Co2Ni3Pt3Al4 (Pc, monoclinic), 2 + 2 superlattice | r2SCAN (remark: doubtful: it includes the strain energy of another functional's geometry) | ΔE_f -0.47 eV/atom
monolayer BiOBr on Co(10-10) | r²SCAN+rVV10 with HSE06 band edges (remark: this method failed a lab check: a barrier's change between two contacts, against spectra) | p-type barrier height 3.677 eV
InAlS3 (Cmc2_1, orthorhombic), at 300 K | r²SCAN+rVV10 | third-order force as a percentage of the second-order force for classical thermal displacements 18 | four-phonon share of heat-carrying phonon scattering in per cent 6 | percentage of κ_lat carried by phonon coherences 2
Y3Cu2Al7 (R-3m) | Meep, on r²SCAN | wire-grid polarizer extinction ratio at 365 nm 32.8 dB | transmission of the wire grid at 365 nm 68 %
Tl3AsS4 fangite | PBE+D3 (remark: D3 may have made this false) | volume 29.4 Å³/atom; vs experiment: volume 27.39 Å³/atom (diffraction)
SnF4 (C2/c, monoclinic) | HSE06+D3(BJ) | conduction-band effective mass 0.45 m_0
Rb2MgP2Se6 (P2_1/c, monoclinic) | r²SCAN+rVV10 | E_above_hull 0.0 meV atom⁻¹ | crystal binding energy relative to isolated atoms 3.32 eV/atom | density ρ 3.86 g/cm^3
AgTaF6 (P4_2/mcm, tetragonal) | r²SCAN shifted to the HSE06 gap | refractive index at 589 nm (E ⊥ c) 1.59 | RI at 589 nm (along c) 1.58
La2Cu2O5 (Pbam, orthorhombic) | r2SCAN | E_above_hull 13 meV atom⁻¹ | crystal binding energy relative to isolated atoms 5.71 eV/atom | density ρ 7.21 g/cm^3
CaSn2As2 (R-3m, rhombohedral) | r²SCAN+rVV10 | tin 5s occupation number per atom 1.6 | tin 5s band centre (filled states only, Fermi level at zero) -7.39 eV | tin 5p occupation number per atom 2.2 | arsenic 4s occupation number per atom 1.7 | arsenic 4s band centre (filled states only, Fermi level at zero) -11.73 eV | arsenic 4p occupation number per atom 4.1
InCrO3 (R-3, rhombohedral) | r²SCAN+U and HSE06 | frequency of the highest polar LO mode 688 cm^-1
Mg3Y2Lu2Co2 (C2/m, monoclinic), C2/m order with 42% unlike pairs | HISS (remark: doubtful: it includes the strain energy of another functional's geometry) | total-energy difference E − E(ordered P2/m) -5.058 meV atom⁻¹
La2Ir3PtGa4 (P-4m2, tetragonal) | r2SCAN | DOS(E_F) 0.50 per eV per atom
NaCl-type SrS, interstitial Li atom | HSE06 | (+/0) charge transition level above the VBM 3.39 eV | (+/0) charge transition level below the CBM 0.05 eV
CaIn2Te4 (I422, tetragonal), at 300 K | r²SCAN+rVV10 | intragrain lattice thermal conductivity along a for a grain size of 100 nm 0.36 W/m-K | lattice contribution to the thermal conductivity along b within one grain of size 100 nm 0.36 W/m-K | intragranular κ_lat along the c axis (grain size 100 nm) 0.96 W/m-K
MnSbPoO6 (Cc, monoclinic) | r²SCAN+U shifted to the HSE06 gap | refractive index extrapolated to infinite wavelength 2.26 | electronic dielectric constant 5.11 | index of refraction n for 589 nm light 2.39 | double refraction at long wavelengths 0.057 | refractive-index anisotropy at 589 nm 0.081 | optical absorption edge at 1 μm⁻¹ (direct transitions only) 2.70 eV
amorphous silicon magnesium aluminum oxide (Mg/(Si+Mg+Al) = 0.28, Al/(Si+Mg+Al) = 0.11) | r²SCAN+rVV10 (remark: a learned potential made the glass) | glass-limit thermal conductivity at 300 K from Cahill's formula 1.2 W/m-K | Cahill–Pohl κ_min(T → ∞) 1.4 W/m-K | compressional wave velocity 6.32 km s⁻¹ | shear wave velocity 3.64 km s⁻¹
Hf4PTe5 (C2/m, monoclinic) | r²SCAN+rVV10 | plasma frequency ω_p 2.23 eV | RMS Fermi velocity 4.27 ×10⁵ m/s | resistivity–mean free path product (ρλ) 44.5 ×10⁻¹⁶ Ω m² | plasma frequency along the direction where it is lowest 1.07 eV | ω_p,max 3.30 eV | ρ_0λ along the best axis 20.6 ×10⁻¹⁶ Ω m²
VAsO2 (C2/m) | r²SCAN+U | size of the As NMR quadrupolar coupling C_Q 211 MHz | highest-frequency As NQR line 105 MHz | principal EFG component V_zz at the O site 4.89 ×10²¹ V/m² | (V_xx − V_yy)/V_zz at the O site 0.20 | size of the O NMR quadrupolar coupling C_Q 3.03 MHz | highest-frequency O NQR line 0.902 MHz
Lu2O2(SO4) (C2/c, monoclinic) | r2SCAN | conduction-band effective mass 1.00 m_0
PbVBr4 (C2/m) | HSE06 | calculated smallest direct gap 3.00 eV | calculated band-gap energy (incl. SOC) 2.57 eV
Sc6SiTe3Se2 (C2/m, monoclinic) | r2SCAN | plasma frequency ω_p 3.03 eV | RMS Fermi velocity 3.92 ×10⁵ m/s | resistivity–mean free path product (ρλ) 21.7 ×10⁻¹⁶ Ω m² | plasma frequency along the direction where it is lowest 2.14 eV | ω_p,max 3.43 eV | ρ_0λ along the best axis 17.0 ×10⁻¹⁶ Ω m²
Hf2ZrOs3Ir3Al3 (P3m1), (10-14) surface | r2SCAN (remark: may be polar) | E_surf 2.60 J m⁻²
CoPd5Se (P4/mmm, tetragonal) | r2SCAN | net magnetic moment μ 0.00 μB/atom